ZB InP by DFT (PBEsol) → volume 25 Å³ per atom; vs experiment: volume = 25.41 Å³/atom (diffraction)
K2NiBr3Cl (space group Immm), element: Ni by PBEsol+U+V → mean U by linear response 6.60 eV, mean V to the ligands by linear response 0.28 eV, d share of the valence-band top by PBEsol+U+V 1 %
ScGaN2 (space group #156), at p = 5 GPa by DFT (PBEsol) → change in volume -3.000 %
BiSb(AsO4)2 (space group #6) by hybrid DFT (HSE06) → calculated band gap 4.6 eV
Ag3F8 (space group #2), element: Ag by PBEsol+U+V (U and V by linear response) → largest moment of an atom by PBEsol+U+V 0.57 μB
SrRh2Ga2 (space group #70) by DFT (r2SCAN) → magnetic moment 0.0 μB per atom
orthorhombic CrVO4(1 1 0) surface (space group #63), 9.2 Å thick film by PET-OMat-S+D3(BJ) (machine-learned potential) → surface energy 1.9 J/m²
AuAlGa (space group F-43m) by DFT (PBEsol) → density 8.950 g/cm³, mean distance to the nearest neighbour 2.606 Å, mean distance from Ga to its 4 nearest neighbours 2.606 Å, mean distance from Al to its 4 nearest neighbours 2.606 Å
cubic TaC, at p = 15 GPa by DFT (PBEsol) → electron-phonon coupling constant λ 0.675, electrons' mean free path at 300 K 5.738 nm; vs experiment: TaC (Fm-3m) at ambient pressure: electron–phonon coupling constant = 0.62
Cu2FeVO4 (space group P2/m) by r2SCAN+U → density 5.46 g/cm³, energy above competing phases 26 meV/atom
RbScO2 (space group #194) by DFT (r2SCAN) → density 4.61 g/cm³, energy above competing phases -27 meV/atom, cohesive energy 5.55 eV/atom
HfSeIBr (space group #62) by r2SCAN+rVV10 → volume 32 Å³ per atom
NaPF6 (space group #146) by hybrid DFT (HSE06) → calculated least direct gap 10.14 eV
AlP (space group #220) by hybrid DFT (HSE06) → calculated least direct gap 1.78 eV; vs experiment: AlP (F-43m): smallest direct gap = 3.6 eV (298 K, at zone centre)
LaNi3RuB4 (space group P-1) by DFT (PBE) → magnetic moment 0.0 μB per atom
CsTlMoO4 (space group #82) by DFT (r2SCAN) → electronic permittivity 2.99, lowest optical vibration at Γ 43 cm⁻¹, highest vibration at Γ, with the longitudinal shift 891 cm⁻¹
MgZnO2 (space group R-3m), +1.5% biaxial strain in the (0001) plane by PET-MAD-S 1.6 (machine-learned potential) → volume 10 Å³ per atom
wurtzite ZnO (space group #186), under uniaxial strain of +0.75% in the [0001] direction by DFT (PBEsol) → lowest optical phonon at the zone centre (negative if imaginary) 87.46 cm⁻¹
SrTcGe (space group #129) by DFT (r2SCAN) → formation energy -0.3 eV per atom
B2AlAsSb2 (space group #156), neutral As interstitial, vs. pure elements, 24 atoms/cell by DFT (PBE) (remark: doubtful: it includes the strain energy of another functional's geometry) → formation energy 4.0 eV
BaTaS3 (space group #194) by HSEsol → volume 23 Å³ per atom; vs experiment: volume = 23.31 Å³/atom (diffraction)
Sr2CuWO6 (space group I4/m) by DFT (r2SCAN) → bulk modulus 141 GPa
beta-Sn, at p = 1 GPa by DFT (PBEsol) → density of states within about 0.2 eV of the Fermi level 0.460 states/eV per atom, mean Fermi velocity 13.06 10⁵ m/s, Drude plasma energy (mean over directions) 9.265 eV, Drude plasma energy (in the basal plane) 9.538 eV, Drude plasma energy (along c) 8.693 eV, resistivity times mean free path, ρλ (mean over directions) 8.148 10⁻¹⁶ Ω m²
Sr5Fe2O9 (space group #139) by DFT (r2SCAN) → density 5.29 g/cm³, energy above competing phases 28 meV/atom, cohesive energy 5.30 eV/atom, states at Fermi level 0.07 per eV per atom